Simulation summary

## hexagonal intermetallic ZrMn6Sn6 (space group P6/mmm)
r²SCAN results
sizes of spin moments (with spin-orbit coupling, Mn): 3.60 μB

## hexagonal intermetallic Pd2ZrSn (space group P63/mmc)
r²SCAN results
colour CIELAB (L*): 74
colour CIELAB (a*): -3
colour CIELAB (b*): -6
colour CIELAB (C*): 6

## rhombohedral bismuth scandium oxide BiScO3 (space group R3c)
HSE06 results
calculated least direct gap: 4.36 eV
calculated band gap with spin-orbit coupling: 3.83 eV

## bixbyite-structured indium oxide (110) covered by lead(001)
r2SCAN+rVV10 results
remark: this method failed a lab check: a work of adhesion's change between two substrates
work of separation: 0.940 J/m²
work of adhesion (at most twice the metal's surface energy): 0.933 J/m²
contact angle: 0 degrees

## triclinic C15H18N4O2 (space group P-1)
r2SCAN+rVV10 results
energy above hull: 174 meV/atom
cohesive energy: 4.84 eV/atom
density: 1.40 g/cm³

## MgFeRh4Al2 (space group P4/mmm)
r²SCAN results
interband ε2 (0.5 eV): 19
interband ε2 (0.75 eV): 25
interband ε2 (1 eV): 26
interband ε2 (1.25 eV): 27
interband ε2 (1.5 eV): 24
interband ε2 (2 eV): 24

## NaFeGe2O6 (space group C2/c), (001) surface, 10.5 Å film
PBEsol+DMFT results
remark: not the ground state
largest lasting moment of a d shell in the paramagnet: 4.739 μB
largest instantaneous moment of a d shell: 4.763 μB

## rhombohedral BiGa3(BO3)4 (space group R32)
r²SCAN results
electron Frohlich coupling: 3.40
electron polaron binding: 215 meV
electron polaron mass: 2.4 m_e
hole Frohlich coupling: 4.80
hole polaron binding: 305 meV
mean longitudinal polar phonon: 61 meV

## orthorhombic iridium tin silicide Ir2SnSi (space group Pmmn)
r²SCAN results
formation energy: -0.54 eV/atom

## monoclinic ZrO2 (space group P21/c), Cl on O's site next to F on O's site
r²SCAN results
remark: the host may rearrange around Cl_O(+3)
binding energy (positive if they attract) (Cl_O(+3) + F_O(+1) → Cl_O–F_O(+4)): -0.44 eV

## rhombohedral Pu2SeF4 (space group R-3m)
r2SCAN+U results
nearest neighbours (Pu–F): 2.37 Å
nearest neighbours (Pu–Se): 3.14 Å

## monoclinic Ag2ZnSiSe2Te2 (space group C2), uniaxial strain ε = -2% along [100]
HSE06 results
calculated band gap: 1.22 eV

## orthorhombic calcium gallium arsenide Ca5Ga2As6 (space group Pbam), S_As, Wyckoff position 4h (0.16, 0.1, 0.5), at the chemical potential limit most favourable to the defect
r2SCAN with HSE06 band edges results
remark: further charges may be stable
formation energy with Fermi level at valence band top (charge +1): 0.76 eV
formation energy with Fermi level at valence band top (charge -1): 1.80 eV

## monoclinic copper gallium silicide Cu8Ga2Si (space group C2/m)
r²SCAN results
states at the Fermi level: 0.25 per eV per atom

## Hf2SnC MAX phase
RPBE results
bulk modulus: 130 GPa
experiment: bulk modulus 169 GPa (211 MAX phase, hexagonal, powder, 300 K, high-pressure energy-dispersive XRD in DAC)

## hexagonal yttrium zirconium tin carbide YZrSnC (space group P-6m2)
BEEF-vdW results
formation energy: -0.71 eV/atom